Laboratory data

[experimental] HfCo2Sn (Fm-3m, Z = 4, polycrystal, powder XRD): unit cell volume = 240.8 Å³
[experimental] CeO2 (Fm-3m, Z = 4, powder X-ray diffraction): unit cell volume = 157.5 Å³
[experimental] NaBrO3 (P213, 20 atoms per cell, single crystal, 298.2 K, X-ray diffraction): unit cell volume = 301.7 Å³
[experimental] KGe3As3 (Pnma, Z = 4): unit cell volume = 700.3 Å³
[experimental] CdPd(CN)6 (cubic face-centered, Fm-3m, Z = 4, X-ray diffraction): unit cell volume = 1299 Å³
[experimental] C8H24F6N7NiP (P-1, 47 atoms per cell, 293 K, diffraction): unit cell volume = 423.6 Å³
[experimental] Mg3Al2Si3O12 (Ia-3d, 160 atoms per cell, diffraction): unit cell volume = 1504 Å³
[experimental] Cu12Sb4S13 (tetrahedrite, I-43m, Z = 2): unit cell volume = 1122 Å³
[experimental] Y3Sc2Ga3O12 (garnet, Ia-3d, 160 atoms per cell): unit cell volume = 1928 Å³
[experimental] SrCN2 (R-3m, hexagonal axes, Z = 3, 293 K, diffraction): unit cell volume = 205.5 Å³
[experimental] BaB2O4 (R3c, hexagonal axes, Z = 18, 163 K, diffraction): unit cell volume = 1721 Å³
[experimental] NaAgF4 (I4/mcm, Z = 4, powder diffraction): unit cell volume = 324.1 Å³
[experimental] Li3AlAs2 (Cmce, Z = 8, diffraction): unit cell volume = 867.8 Å³
[experimental] Na6Cd16Au7 (Fm-3m, 116 atoms per cell, 293 K, diffraction): unit cell volume = 2509 Å³
[experimental] ZrCuSiAs (ZrCuSiAs type, P4/nmm, 8 atoms per cell): unit cell volume = 129.2 Å³
[experimental] K2ReBr6 (Fm-3m, Z = 4, diffraction): unit cell volume = 1140 Å³
[experimental] PoPb (Fm-3m, Z = 4, diffraction): unit cell volume = 286.2 Å³
[experimental] PtTl (CoSn type, P6/mmm, 6 atoms per cell): unit cell volume = 127 Å³
[experimental] BaPb2C2O6F2 (R-3m, hexagonal axes, Z = 3, 293 K, diffraction): unit cell volume = 547.2 Å³
[experimental] CaTa2O6 (Pnma, Z = 4, diffraction): unit cell volume = 446.7 Å³
[experimental] MgSe (hexagonal, P63mc, 4 atoms per cell): unit cell volume = 100 Å³
[experimental] SrHgGeSe4 (Ama2, Z = 4, 293 K, X-ray diffraction): unit cell volume = 773 Å³
[experimental] Ga3Pt5 (Cmmm, 16 atoms per cell, diffraction): unit cell volume = 235.9 Å³
[experimental] AuCd (β1, B2, Pm-3m, 2 atoms per cell, phase above 60-80 °C): unit cell volume = 36.93 Å³